Computed values

crystal	space group	system	theory	remark	result	experiment
TiMo2	Cmmm	-	HISS	-	density of states within about 0.2 eV of the Fermi level 0.959 states/eV per atom	-
CoPt	Pmma, #51	at 20 GPa	PBEsol+SOC	-	density of states within about 0.2 eV of the Fermi level 1.006 states/eV per atom; largest spin moment on one atom 1.753 μB; largest orbital moment on one atom, in size 0.071 μB	CoPt (P4/mmm) at ambient pressure: ordered moment 1.7 μB (powder, for Co, neutron diffraction)
Cu3Se2	R32, #155	+1.2% equibiaxial strain in (0001)	HSE12s	-	density of states within about 0.2 eV of the Fermi level 0.578 states/eV per atom	-
Ba2RhPdSn4	Amm2, #38	+3% equibiaxial strain in (100)	MN15-L	doubtful: the k-mesh, or the interpolation on it, may be too coarse	density of states within about 0.2 eV of the Fermi level 0.475 states/eV per atom	-